Computed values

[r²SCAN] orthorhombic Ga2MgSiN4 (Pmn2_1): V/N = 11 Å^3/atom
[r2SCAN+rVV10] tetragonal Cs2GeI4 (I4/mmm): ΔE_f = -1.2 eV per atom
[r²SCAN] tetragonal NbSiAs (P4/nmm): ΔE_f = -0.6 eV per atom
[Boltzmann equation in PET-MAD, on a structure that the potential relaxed and DFT didn't] TaON (I41md), temperature: 300: off-diagonal share of the lattice thermal conductivity at room temperature in an MLIP-based BTE calculation = 5 %, four-phonon scattering fraction for heat-carrying phonons at room temperature (BTE, MLIP) = 11 %, cutoff MFP giving half of the total lattice thermal conductivity at room temperature by the BTE with a machine-learned force field = 15.4 nm
[optB88-vdW] tetragonal Nb2HfN3 (I4/mmm): ΔE_f = -1.4 eV per atom
[r²SCAN] tetragonal Li2ICl (P-4m2): mass density = 2.80 g/cm³, decomposition energy (negative if stable) = 32 meV per atom, E_coh per atom = 3.13 eV per atom
[r²SCAN] monoclinic NaB3CN2 (Pm), nonmagnetic calculation: K_0 = 105 GPa
[r²SCAN] tetragonal AlLaGe (I4_1md), at 1.5 GPa: theoretical band gap = 0.0 eV; vs experiment: AlLaGe (body-centred tetragonal, LaPtSi type, I41md) at ambient pressure: band gap = 0 eV (metallic, no gap)
[r²SCAN] Mg2Ni3Si (R-3m): ΔE_f = -0.4 eV per atom
[PET-OMat-S (machine-learned potential)] orthorhombic Al3NP2 (Imm2): elastic-constant Debye temperature T_D = 605.5 K
[GGA-PBEsol] Hf2ZrTiO8 (I-42m), +1.6% uniaxial strain along [100], other dimensions held: theoretical min. direct gap = 3.379 eV
[GGA-PBEsol] trigonal NbHfCN (P3m1): minimum optical phonon frequency ω_min at the Γ point (imaginary modes negative) = 164.6 cm⁻¹, ρ_ab (phonon-limited, 300 K) = 33.00 μΩ cm, 300 K lattice-scattering resistivity along c = 15.52 μΩ cm, electron-phonon coupling strength λ = 0.290, electronic mean free path at room temperature = 12.89 nm
[r2SCAN+rVV10] monoclinic Tl2Au3Te2 (C2/m): mass density = 10.67 g/cm³, E_coh per atom = 3.17 eV per atom, density of states at the Fermi level = 0.237 per eV per atom
[r²SCAN] NbMo3 (P4/mmm): density of states N(E) averaged over approximately E_F ± 0.2 eV = 0.470 states/eV per atom, mean magnitude of the group velocity on the Fermi surface = 7.545 10⁵ m/s, modulus of rigidity (Hill average) = 108.2 GPa, polycrystalline Young's modulus (Hill) = 283.4 GPa, elastic stiffness coefficient c11 = 385.2 GPa, elastic stiffness coefficient c12 = 214.9 GPa
[GGA-PBE] cubic Hg3Te2Br2 (I2_13): net spin moment = 0.0 μ_B/atom
[PBEsol+DMFT at 600 K with a fixed double counting] cubic Be2NiMn (Fm-3m), double counting: fixed, kelvin: 600: magnetic-ion contribution to the states at the poorer edge of the DMFT gap (0 if there is no gap or a wide band sets it) = 0.0 %